First-principles data

| compound | space group | method | energy above hull [meV/atom] | cohesive energy [eV/atom] | states at Fermi level [per eV per atom] | unenhanced Sommerfeld coefficient [mJ/(mol K²)] | density [g/cm³] | lab value |
|---|---|---|---|---|---|---|---|---|
| LaPd$_{2}$Ge$_{2}$ | #129 | r²SCAN | 0.0 | 4.86 | 0.54 | 6.40 | 8.47 | LaPd2Ge2 (I4/mmm): Sommerfeld coefficient 8.25 mJ/(mol K²) (below 5 K, by relaxation calorimetry, on a polycrystal) |